KCl3 in Pa-3
functional: r2SCAN+rVV10
hole self-trapping energy: 1.00 eV
depth of the self-trapped hole's level: 2.28 eV
hole hopping barrier: 0.10 eV

Ba2OS in R-3m, (11-20) surface, 6.2 Å film
functional: HSEsol
surface electron affinity: 1.74 eV

WMo3SSe7 in Cm, two-dimensional (2D) nanosheet, 2 monolayers
functional: r2SCAN+D3(BJ)
mean distance to the nearest neighbour: 2.494 Å
height between the outermost atoms: 9.898 Å
mean spacing of the layers: 6.500 Å

Li2ZnBr4 in Pmn21
functional: r2SCAN+rVV10
magnetic moment: 0.00 μB/atom

KAlH4 in I4_1/a
functional: r2SCAN+rVV10
volume: 14.6 Å³/atom
experiment: volume 15.62 Å³/atom (diffraction)

ScInN2 in R-3m
functional: GGA-PBEsol
electron effective mass: 0.41 m_e

MgHgZnTe3 in Imm2, ε = +2% along [010], all other strain components zero
functional: GGA-PBEsol
hole mass (harmonic mean over directions): 0.158 m_e
energy relative to the unstrained cell: 2.484 meV/atom
uniaxial stress, positive in tension: 1.327 GPa

SrLaTiO4 in C2/m
functional: PBEsol+DMFT at 600 K, paramagnetic
mass enhancement by DMFT: 2.5
electronic heat capacity coefficient γ by DMFT, per formula unit: 26.8 mJ/(mol K²)
largest instantaneous local moment along one axis by DMFT: 1.35 μB
paramagnet's largest lasting local moment along one axis by DMFT: 0.6 μB
paramagnet's gap by DMFT: 0.0 eV

KICl4 in I4/mcm
functional: HSE06 hybrid DFT
computed band gap: 3.43 eV

TaIrCo2 in P4/mmm
functional: GGA-PBEsol
resistivity times mean free path, ρλ (mean over directions): 10.02 10⁻¹⁶ Ω m²
resistivity times mean free path, ρλ (in the basal plane): 11.02 10⁻¹⁶ Ω m²
resistivity times mean free path, ρλ (along c): 8.475 10⁻¹⁶ Ω m²
Poisson's ratio (Hill average): 0.265
longitudinal speed of sound in a polycrystal: 5.689 km/s
transverse speed of sound in a polycrystal: 3.219 km/s

Ce5Sm2O13 in R3m
functional: r2SCAN meta-GGA
remark: without LO-TO splitting
highest zone-center phonon: 605 cm-1

YTe5 in Cmcm
functional: r2SCAN+rVV10
formation energy: -0.67 eV/atom